Formula & Space group & System & lab value & Method & Remark & Result \\
\hline
GaAl7N8 & Cm & Mg on Ga's site & - & HSE & further charges may be stable & acceptor ionization energy (0/-1) 0.67 eV; (0/-1) level's depth below the conduction band minimum 4.56 eV \\
1T-PtTe2 & - & +1.5% shear strain between [1-100] and [11-20] & PtTe2 (layered 1T, P-3m1): band gap = 0.5 eV (monolayer, scanning tunneling spectroscopy) & HSEsol & - & computed energy band gap 0.00 eV \\
orthorhombic MgGeN2 & - & Li at the Mg position, in the growth that favours it most & - & r2SCAN with HSE06 band edges & further charges may be stable & defect formation energy at mid-gap 1.49 eV \\
tetragonal Ca-Mg-La compound Ca2Mg3La & P4/mmm & - & - & LDA & - & DOS within ~0.4 eV of EF 0.935 states/eV per atom \\
Mg(0001) deposited on V(111) & - & - & - & r2SCAN+rVV10 & - & interface separation energy 2.44 J/m2; shortest interatomic distance across the interface 2.71 Å; contact potential -0.0393 eV \\
orthorhombic Sc-Ru-Ir compound Sc6Ru3Ir2 & Immm & - & - & HSE & - & computed energy band gap 0.00 eV \\
cubic indium sulfide (In3S4) & Fd-3m & +2% biaxial strain in the (001) plane & - & SevenNet-0 (machine-learned potential) & - & strain energy per atom 0.647 meV per atom; mean biaxial stress (tension positive) 0.190 GPa \\
monoclinic Ga2Si2O7 & P21/c & - & - & HSE & - & computed energy band gap 5.89 eV \\